{"compound": "ordered NiGe0.25Si0.75", "space_group": "P4mm", "method": "GFN1-xTB (tight binding)", "atomic volume [Å3/atom]": 13}
{"compound": "FeSi-type GaPd", "method": "r2SCAN", "atomic volume [Å3/atom]": 15, "experiment": "volume 14.68 Å³/atom (295 K, diffraction)"}
{"compound": "La3NdO4Se3", "space_group": "Amm2", "method": "r2SCAN", "atomic volume [Å3/atom]": 21}
{"compound": "Ni16Mn15Ti", "space_group": "Fm-3m", "method": "r2SCAN", "atomic volume [Å3/atom]": 13}
{"compound": "SrBiBSe4", "space_group": "C2/m", "method": "r²SCAN+rVV10", "atomic volume [Å3/atom]": 27}
{"compound": "rock-salt cadmium(II) telluride", "space_group": "Fm-3m", "system": "biaxial ε∥ = +1.5%, (111) plane", "method": "LAK", "atomic volume [Å3/atom]": 31, "experiment": "unstrained CdTe (F-43m): volume 34.01 Å³/atom (diffraction)"}
{"compound": "dihafnium silicide", "space_group": "I4/mcm", "system": "uniaxial strain ε = +2% along [110]", "method": "AM05", "atomic volume [Å3/atom]": 18}
{"compound": "Zn5Hf", "space_group": "F-43m", "method": "r2SCAN", "atomic volume [Å3/atom]": 15}
{"compound": "CuTlSe", "space_group": "P63/mmc", "method": "PET-OMAD-S (machine-learned potential)", "atomic volume [Å3/atom]": 23}
{"compound": "TiCrRbO4", "space_group": "P21/m", "method": "r2SCAN", "atomic volume [Å3/atom]": 14}
{"compound": "CdCu2O4", "space_group": "I41/a", "method": "r²SCAN+U", "atomic volume [Å3/atom]": 11}
{"compound": "RuCa3O6", "space_group": "R-3", "method": "r2SCAN", "atomic volume [Å3/atom]": 14}
{"compound": "Cu2CaO2", "space_group": "I41/amd", "method": "HSE06", "atomic volume [Å3/atom]": 13}
{"compound": "AgAu5Si", "space_group": "P4/mmm", "method": "rev-vdW-DF2", "atomic volume [Å3/atom]": 18}
{"compound": "Au5ZrP", "space_group": "P4/mmm", "method": "r²SCAN+SOC", "atomic volume [Å3/atom]": 19}
{"compound": "GaCu2Pd", "space_group": "P4/mmm", "method": "PBEsol", "atomic volume [Å3/atom]": 13}
{"compound": "Au2SrS2", "space_group": "P-3m1", "method": "r2SCAN", "atomic volume [Å3/atom]": 23}
{"compound": "CuKSe", "space_group": "Cmcm", "method": "AM05", "atomic volume [Å3/atom]": 35, "experiment": "CuKSe (P63/mmc): volume 24.06 Å³/atom (diffraction)"}
{"compound": "sodium sulfhydrate", "space_group": "P21/m", "method": "r2SCAN", "atomic volume [Å3/atom]": 17}
{"compound": "Rh4TiHfMg2", "space_group": "P4/mmm", "method": "r2SCAN", "atomic volume [Å3/atom]": 15}
{"compound": "NiCoSi2", "space_group": "P21/m", "system": "superlattice period 2 + 2", "method": "PBEsol", "atomic volume [Å3/atom]": 11}
{"compound": "AgGeSiAsP2", "space_group": "P1", "method": "HSE06", "atomic volume [Å3/atom]": 21}
{"compound": "IrScCa", "space_group": "P4/nmm", "method": "r2SCAN", "atomic volume [Å3/atom]": 23}
{"compound": "TiAlTlGeO6", "space_group": "C2", "method": "r2SCAN", "atomic volume [Å3/atom]": 21}
{"compound": "InAu2Bi", "space_group": "Pm", "method": "PBEsol", "atomic volume [Å3/atom]": 22}
{"compound": "SnGeS3", "space_group": "P21/c", "method": "rev-vdW-DF2", "atomic volume [Å3/atom]": 24, "experiment": "volume 24.47 Å³/atom (diffraction)"}
{"compound": "lead diselenide", "space_group": "Pnnm", "method": "r²SCAN+rVV10", "atomic volume [Å3/atom]": 31}
{"compound": "Zr2YN3", "space_group": "I4/mmm", "method": "r²SCAN+SOC", "atomic volume [Å3/atom]": 13}
{"compound": "Al4NiSi", "space_group": "P4/mmm", "method": "HSE06", "atomic volume [Å3/atom]": 16}
{"compound": "Ir2Ru3Ca2B4", "space_group": "Fmmm", "method": "r2SCAN", "atomic volume [Å3/atom]": 14}
{"compound": "C15H14N2OSe", "space_group": "P-1", "method": "r²SCAN+rVV10", "atomic volume [Å3/atom]": 10}
{"compound": "In2BiSbS2", "space_group": "Cm", "system": "-2% uniaxial strain along [010]", "method": "SevenNet-0+D3(BJ) (machine-learned potential)", "atomic volume [Å3/atom]": 27}